Simulation summary

| Formula | Symmetry | expt. | Theory | Volume by a learned potential, on a structure that it relaxed and DFT didn't [Å³ per atom] | Formation energy by a learned potential, on a structure that it relaxed and DFT didn't [eV per atom] | Energy above rivals by a learned potential, on a structure that it relaxed and DFT didn't [meV per atom] |
|---|---|---|---|---|---|---|
| bismuth fluoride | No. 44 | BiF3 (Fm-3m): volume = 12.10 Å³/atom (295 K, diffraction); BiF3 (phase not stated): formation enthalpy = -900 kJ/mol (298 K) | a learned potential, on a structure that the potential relaxed and DFT didn't | 14.40 | -2.335 | 39 |
| Ba6Ga2N6HF | No. 1 | - | a learned potential, on a structure that the potential relaxed and DFT didn't | 19.69 | -0.973 | 30 |
| W2AlB4 | No. 71 | - | a learned potential, on a structure that the potential relaxed and DFT didn't | 9.42 | -0.158 | 123 |